[r2SCAN] GdNiO3 (space group Pnma) (remark: the magnetic order is undecided): net spin moment = 1.60 μB per atom; vs expt.: saturation moment per atom 1.5 μB (powder, in a saturating field, 2 K, magnetization to 14 T)
[r2SCAN+U] CoSnB₂O₆ (space group R3̄, no. 148): calculated density = 5.08 g/cm^3, energy relative to competing phases = -8 meV atom⁻¹